DFT results

## VMo2Rh9 (No. 123)
r2SCAN results
Mo quadrupolar coupling constant C_Q (absolute value): 0.171 MHz
highest Mo NQR frequency: 0.051 MHz

## MgScTiS4 (No. 74)
r2SCAN results
resistivity × MFP, worst axis: 206 ×10⁻¹⁶ Ω m²
charge-current spin polarization P_j: 100 %

## Nb2FeNiSn2 (No. 122)
r2SCAN shifted to the HSE06 gap results
long-wavelength index of refraction: 4.78
optical dielectric constant: 22.8
n(589 nm): 6.02
zero-frequency electronic birefringence Δn(0): 0.043
birefringence at 589 nm: 0.970
threshold energy for direct absorption of 1 per micrometer: 1.42 eV

## SrBi2Se4 (No. 166)
r2SCAN+rVV10 results
rms vibrational amplitude of strontium along a single axis at T = 298 K: 0.101 Å
rms vibrational amplitude of bismuth along a single axis at T = 298 K: 0.114 Å
rms vibrational amplitude of selenium along a single axis at T = 298 K: 0.105 Å

## β-Ga2Se3 (Cc), -0.5% uniaxial strain along [010]
PBEsol results
volume per atom: 24.4 Å3/atom
observed: unstrained Ga2Se3 (Cc): volume 24.56 Å³/atom (diffraction)

## BaSrPb2Br2 (No. 160), 1/1 superlattice
PBEsol results
volume per atom: 34.9 Å3/atom

## VB2 on AlGaN2(10-10)
r2SCAN results
specific interface energy γ_i: 2.02 J m⁻²

## Cr2GaC MAX phase (P63/mmc), +3% uniaxial strain along [0001]
WC results
DOS near E_F (about ±0.2 eV): 0.850 states/eV per atom

## Ba3FeTiN4 (P2/c)
r2SCAN results
largest atomic magnetic moment: 2.63 μ_B
μ_0M_s: 0.00 T
ferromagnetic stabilization energy relative to the lowest competing magnetic order: -269 meV per magnetic atom

## Si, migration of the N_Si–V_Si pair, q = -1, unpaired electrons: 2
RPA+ on r2SCAN's orbitals results
remark: r2SCAN's gap at that k-point is only 0.39 eV in one structure, and the RPA is unsure at small gaps; The program warned of lost_moment; this method missed its lab check
barrier to long-range migration in 3D: 3.10 eV

## Cs2ReBr5F (I4mm)
r2SCAN+rVV10 results
largest sphere-integrated spin magnetic moment: 1.33 μ_B

## SrPt2CuSi2 (No. 164)
r2SCAN results
bare Drude plasma energy: 5.94 eV
smallest principal value of unscreened ħω_p: 1.21 eV
lowest plasmon energy ħω_pl: 15.17 eV
LSPR quality factor −ε′/ε″ (λ = 633 nm): 0.41
α_s (opaque sample): 36 %

## TlCdSF (No. 166)
HSE06 results
theoretical bandgap: 2.36 eV

## Ag5HF4 (R-3m)
PET-MAD-S 1.6 (machine-learned potential) results
lowest optical phonon frequency at Γ (imaginary shown as negative): -259.6 1/cm

## BiSc6S3 (No. 11)
r2SCAN results
S 3p PDOS per atom integrated over occupied states: 4.7
normalized first moment of the occupied S 3p projected density of states about E_F: -5.59 eV

## Mg5S2Se2Te (No. 160)
PBEsol results
reciprocal of the direction-averaged inverse hole effective mass: 0.469 m_e
Hill shear modulus: 14.78 GPa
polycrystalline Young's modulus (Hill): 40.19 GPa
C11: 70.02 GPa
C12: 40.05 GPa